Q: What does HSE06 hybrid DFT give for interstitial H in MoS2 [P63/mmc] (remark: The perfect crystal gains by a distortion that a defect or a carrier set off in another calculation, so it is probably unstable at 0 K, and these numbers are for the undistorted form)?
A: The transition level above valence band (+1/0) is 1.33 eV, the transition level below conduction band (+1/0) is 0.41 eV, the transition level above valence band (0/-1) is 1.57 eV and the transition level below conduction band (0/-1) is 0.17 eV.

Q: What does HSE06 hybrid DFT give for NbP4O12 [C2/c]?
A: The sizes of the largest moments within atomic spheres (Nb) is 0.49 μB.

Q: What does DFT (PBEsol) give for ZnSiO₃ (zinc metasilicate) [Pnma]?
A: The electron effective mass is 0.32 m_e.

Task: estimate the r2SCAN+rVV10 result for Y₄GeTe₃ [Cmmm].
Answer: mean Bader basin volume (Y) 16.9 Å³, mean Bader basin volume (Ge) 36.1 Å³ and mean Bader basin volume (Te) 40.7 Å³

Q: What does DFT-LDA give for HgGaCl4 [P-1] (-2.4% uniaxial strain along [100])?
A: The volume is 24 Å³/atom.

Q: What does DFT (PBEsol) give for YTiZr6Cu4 [I4mm]?
A: The density of states within about 0.4 eV of the Fermi level is 0.748 states/eV per atom, the shear modulus (Hill average) is 44.73 GPa, the Young's modulus (Hill average) is 117.8 GPa, the elastic constant C11 is 153.1 GPa, the elastic constant C12 is 84.98 GPa and the elastic constant C13 is 86.42 GPa.

Q: What does PET-OMAD-S (machine-learned potential) give for BeCd₂Se₃ [P3m1] (remark: without LO-TO splitting)?
A: The highest zone-center phonon is 534 cm-1.

Task: estimate the r2SCAN+rVV10 result for I4/mcm TlInTe2(110) on P-3m1 La2O2S(0001).
Answer: work of separation 0.32 J/m², shortest distance across 3.03 Å and interface dipole 0.12 eV

Task: estimate the r2SCAN with HSE06 band edges result for O vacancy in Nd(SO4)(OH) [P21/c] (site 4e at 0.3 0.67 0.44).
Answer: unpaired electrons (charge +2) 0.00, unpaired electrons (charge 0) 0.00 and unpaired electrons (charge -1) 1

Q: What does v2-sregTM give for BaMgAu [P4/nmm]?
A: The density of states within about 0.2 eV of the Fermi level is 0.729 states/eV per atom.

Q: What does r2SCAN+SOC give for C₅H₁₂O₄ [I4̄]?
A: The valence spin splitting is 4 meV and the conduction spin splitting is 0.00 meV.

Task: estimate the HSE06+D3 result for RbIO₃ (rubidium iodate) [R3m].
Answer: magnetic moment 0.0 μB/atom

Q: What does r2SCAN meta-GGA give for CaCuAgIn [F4̄3m]?
A: The reflectance (450 nm) is 60 %, the reflectance (550 nm) is 77 %, the reflectance (633 nm) is 78 % and the reflectance (650 nm) is 78 %.

Task: estimate the r2SCAN+rVV10 result for Cd(BF4)Br [C2/m].
Answer: electrons per atom (filled shells, F 2p) 5.6 and band centre from the valence band top (filled shells, F 2p) -4.42 eV

Task: estimate the HSE06+SOC result for Si0.875Ge0.03125Sn0.09375/Si on Si(001).
Answer: electron barrier from the first layer into the second 0.018 eV, hole barrier from the first layer into the second 0.427 eV, calculated first layer's gap 0.678 eV and calculated second layer's gap 1.123 eV

Q: What does r2SCAN+SOC give for electrons in BiInS2 [C2/c] (remark: The undoped crystal's own electrons and holes change the coefficient by 10 μV/K or more up to 10²¹ per cm³ at 300 K, up to 10²¹ at 600 K and up to 10²¹ at 900 K, and the second set's often at heavier doping and lower temperature too. Those values hang on the overlap, and on giving electrons and holes the same relaxation time. r2SCAN can close a real gap. HSE06 gives these bands no gap)?
A: The Seebeck coefficient at 600 K (doping 1e+18 per cm³) is -3 μV/K, the Seebeck coefficient at 600 K (doping 1e+19 per cm³) is -3 μV/K and the Seebeck coefficient at 600 K (doping 1e+20 per cm³) is -3 μV/K.

As measured, Rb2SnCl6 (Fm-3m) has a volume of 28.94 Å³/atom (diffraction).
Task: estimate the MS-B86bl result for vacancy-ordered double perovskite rubidium hexachlorostannate.
Answer: volume 34 Å³/atom

Q: What does r2SCAN+rVV10 give for RbAgCu₂Cl₄ [I222]?
A: The elastic constant (C44) is 5.5 GPa, the elastic constant (C55) is 5.6 GPa and the elastic constant (C66) is 10.2 GPa.

Task: estimate the r2SCAN meta-GGA result for CuFeCr₄Se₈ [F4̄3m].
Answer: mean on site force constant (Cu) 70 N/m, mean on site force constant (Fe) 141 N/m, mean on site force constant (Cr) 158 N/m and mean on site force constant (Se) 132 N/m

Q: What does HISS give for Li3AgCl4 [I-42m]?
A: The calculated band gap is 5.9 eV.

Task: estimate the r2SCAN+rVV10 result for NaAgCl5 [C2/c].
Answer: colour CIELAB (L*) 48, colour CIELAB (a*) -6, colour CIELAB (b*) 19 and colour CIELAB (C*) 20

Task: estimate the HSE06 hybrid DFT result for Y₂BiSbO₈(0 1 0) [Cmmm] (10.8 Å film).
Answer: surface energy 0.7 J/m2

Q: What does r2SCAN meta-GGA give for Sc6PN2S3 [C2/m]?
A: The mean Bader charge (Sc) is 1.70 e, the mean Bader charge (P) is -1.82 e, the mean Bader charge (N) is -2.01 e and the mean Bader charge (S) is -1.46 e.

Task: estimate the r2SCAN meta-GGA result for Ni₂Cu₅Ga [Pbam].
Answer: quadrupole coupling size (Ga) 18.0 MHz and highest NQR line (Ga) 8.98 MHz